DFT results

formula & symmetry & measured & method & result \\
\hline
Ge2Ru2Y & #139 & volume = 17.56 Å³/atom (diffraction) & r2SCAN & volume 17.6 Å³/atom \\
rock-salt sodium fluoride & #225 & shear modulus = 31.4 GPa (298 K, ultrasonic pulse superposition), Young's modulus = 76 GPa, C11 = 96 GPa (single crystal, 298 K, adiabatic), C12 = 22.9 GPa (4.2 K), C44 = 28.1 GPa (295 K), Poisson's ratio = 0.24 & PET-OMAD-S (machine-learned potential) & shear modulus (Hill average) 31.29 GPa; Young's modulus (Hill average) 76.53 GPa; elastic constant C11 97.92 GPa; elastic constant C12 20.10 GPa; elastic constant C44 27.04 GPa; Poisson's ratio (Hill average) 0.223 \\
MnSbF8 & Pbam & - & r²SCAN+U+rVV10 & volume 12.8 Å³/atom \\
Hf2CuGaSb2 & P-4m2 & - & r²SCAN+rVV10 & share of sunlight that a flat surface absorbs 40 %; plasmonic quality −ε1/ε2 at 1064 nm 0.47; reflectance at 1064 nm 69 %; transmittance of daylight through a film 10 nm thick 28 %; contrast of the reflectance between polarisations at 1064 nm 5 points \\
ScOBr & C2/m & - & r²SCAN+D4 & electron effective mass 2.84 m_e \\
Cu2WO5 & P-1 & - & r2SCAN & magnetic moment 0.00 μB/atom \\
BaCoO6Si2 & #67 & - & r²SCAN+U & formation energy -2.82 eV/atom \\
BiCaNa & #216 & - & HSE06 & calculated band gap 1.61 eV \\